Computed values

Crystal & Space group & Case & measured & Functional & Remark & Result \\
\hline
GaKSe$_{2}$ & C2/c & - & - & TASK & - & CBM effective mass 1.03 m0 \\
Mg4ZnGa & P4/mmm & +3% uniaxial strain along [100], other dimensions held & - & SCAN+rVV10 & - & near-Fermi-level density of states (DOS, window half-width ≈ 0.2 eV) 0.367 states/eV per atom \\
Ca5Sb3O & I4/mcm & - & - & r2SCAN+rVV10 & - & mean Ca Bader volume 14.9 Å³; mean Sb Bader volume 49.6 Å³; mean O Bader volume 17.7 Å³ \\
MgSeO$_{4}$ (magnesium selenate) & Pnma & - & - & r²SCAN & - & one-dimensional r.m.s. amplitude of vibration of magnesium atoms at 0 K 0.056 Å; one-dimensional r.m.s. amplitude of vibration of selenium atoms at 0 K 0.035 Å; one-dimensional r.m.s. amplitude of vibration of oxygen atoms at 0 K 0.059 Å \\
defect chalcopyrite ZnGa2S4 & I-4 & - & - & HSE & - & mean atomic volume 21.3 Å^3/atom \\
In$_{2}$B$_{5}$N$_{7}$ & Cm & substitutional Si on the B site (site 4 of 5), 1 out of 15 & - & PBE0-1/3 & doubtful & net spin magnetization integrated over the cell 1 μB \\
ordered Zr$_{0.2}$Ti$_{0.8}$Fe & P4/mmm & - & - & r²SCAN & - & minimum Ti–Fe interatomic distance 2.59 Å; minimum Zr–Fe interatomic distance 2.77 Å \\
amorphous Ge22Sb12Se66 & - & - & - & r2SCAN+rVV10 & a learned potential made the glass & volumetric mass density 4.458 g cm⁻³; Young's modulus (Y) 15.206 GPa; average CN 2.577; average nearest-neighbor bond length 2.450 Å; energy of formation ΔE$_{f}$ -0.203 eV per atom \\
ZnMg$_{2}$Sc & I4/mmm & - & - & r²SCAN & - & bulk modulus B$_{0}$ 55 GPa \\
PaCaTl$_{2}$S$_{4}$ & P2/m & - & - & r2SCAN+rVV10 & - & computed SOC-corrected band gap 0.00 eV \\
B3 beryllium selenide & - & - & - & r²SCAN & - & α$_{e}$ 0.387; e⁻ polaron binding energy 28 meV; electron-polaron mass m$_{pol}$ 0.38 m0; Fröhlich polaron coupling constant for holes 0.504; hole polaron binding energy 36 meV; m* (hole polaron) 0.66 m0 \\
ZrP$_{2}$S$_{6}$ & Fdd2 & - & - & HSE & - & computed direct band gap 3.04 eV; computed SOC-corrected band gap 3.00 eV \\
B3 beryllium telluride & - & - & band gap = 2.7 eV (zincblende) & HSE & - & computed electronic band gap 2.70 eV \\
TiMoS4 & R3m & -2.4% uniaxial strain along [1-100], other dimensions held & - & r2SCAN+D3(BJ) & - & near-Fermi-level density of states (DOS, window half-width ≈ 0.2 eV) 0.229 states/eV per atom; ΔE vs. the undeformed cell 6.637 meV atom⁻¹; uniaxial stress (tension positive) -4.988 GPa \\
Zn$_{4}$Cu$_{2}$Zr$_{3}$ & Cccm & - & - & r²SCAN & - & saturation magnetization 0.016 T; spin polarisation at the Fermi level 3 % \\
CrMg$_{2}$Y$_{3}$S$_{8}$ & R$\bar{3}$m & - & - & r²SCAN & - & shear modulus μ 27.0 GPa; Young's modulus (Y) 71.7 GPa; lateral contraction ratio ν 0.33; ρ$_{calc}$ 3.19 g cm⁻³; modulus of hydrostatic compression 68.4 GPa; universal anisotropy factor A$_{U}$ 0.44 \\
TcRb$_{2}$Cl$_{2}$I$_{4}$ & C2/m & (1 1 0) facet, film 6.1 angstroms in thickness & - & GGA-PBEsol & - & WF 5.18 eV \\
K3AuH4 & Pmmn & - & - & HSE & - & computed electronic band gap 3.01 eV \\
LaAlO$_{3}$ (lanthanum aluminum oxide) & C2/c & - & LaAlO3 (perovskite, R-3c): band gap = 5.6 eV & r2SCANh & - & computed electronic band gap 6.08 eV \\
In(IO$_{3}$)$_{2}$(OH)·H$_{2}$O & P$\bar{1}$ & - & - & HSE & - & computed direct band gap 5.16 eV; computed SOC-corrected band gap 4.94 eV; computed minimum vertical band gap in the presence of SOC 5.11 eV \\
AgPtIr$_{2}$W$_{2}$Mo$_{2}$ & Pm & m/n superlattice, m = 2, n = 2 & - & GGA-PBEsol & - & enthalpy of formation -0.10 eV per atom \\
Sc$_{2}$Cu$_{2}$SiGeSe$_{8}$ & C2 & - & - & SevenNet-0+D3(BJ) (machine-learned potential) & - & bulk modulus B$_{0}$ 35 GPa \\
Bi$_{2}$Ru & Pnnm & - & - & HISS & - & mean atomic volume 23.2 Å^3/atom \\
Cu$_{2}$Ba$_{4}$S$_{5}$O & C2/m & - & - & GGA-PBEsol & doubtful & reciprocal of the direction-averaged inverse hole effective mass 0.227 m0 \\
Ir$_{3}$YB$_{2}$ & P6/mmm & (10$\bar{1}$0) facet, B-terminated, with 2 Ir beneath and, on the other side, YIr-terminated, with B beneath & - & r²SCAN & - & mean E$_{surf}$ 2.33 J/m2; isotropic part of the mean tensile surface stress 1.4 N/m \\
SnPdF$_{6}$ & R$\bar{3}$m & - & - & GGA-PBEsol & - & enthalpy of formation -1.65 eV per atom \\
Nb$_{4}$C$_{3}$ & R$\bar{3}$m & - & - & GGA-PBEsol & - & mean atomic volume 12.2 Å^3/atom \\
C$_{4}$H$_{8}$Br$_{4}$STe & P$\bar{1}$ & - & - & r2SCAN+rVV10 & - & CBM effective mass 1.40 m0 \\
SnInO$_{2}$ & R$\bar{3}$m & 119Sn Mössbauer effect & - & r²SCAN & - & Sn isomer shift relative to CaSnO$_{3}$ or SnO$_{2}$ 2.80 mm/s; quadrupolar splitting for Sn -0.84 mm/s; V$_{zz}$ at the Sn nucleus 10.1 ×10²¹ V/m²; asymmetry parameter of the electric field gradient at Sn 0.00 \\
orthorhombic silicon(IV) selenide & Ibam & - & volume = 28.25 Å³/atom (diffraction) & r2SCAN+D3 & - & mean atomic volume 28.0 Å^3/atom \\
Sn$_{3}$BaO$_{4}$ & P$\bar{6}$2c & - & - & PBEsol, with HSE06's band energies & - & acoustic-mode share of the resistance to electron transport, to the nearest 5 percent 5 %; electron transport lifetime τ$_{tr}$ 17 fs; electron mobility μ$_{e}$ along the most favorable axis, from full electron–phonon matrix elements 55 cm²/Vs; n-type Seebeck coefficient magnitude predicted by that model for 10¹⁸ carriers/cm³ 380 μV K⁻¹; m*$_{DOS}$ (electrons, HSE06 bands) 0.58 m0; basal-plane electron mobility (tetragonal, trigonal or hexagonal crystal) 55 cm²/Vs \\
FeCuF$_{6}$ & R$\bar{3}$ & - & - & r2SCAN+U & - & upper limit of the phonon spectrum 611 1/cm; highest Γ-point LO phonon wavenumber 593 1/cm; first moment of the normalized phonon density of states 302 1/cm; first-moment Debye temperature 580 K; max. phononic bandgap width 28 1/cm; ZPE 56.2 meV atom⁻¹ \\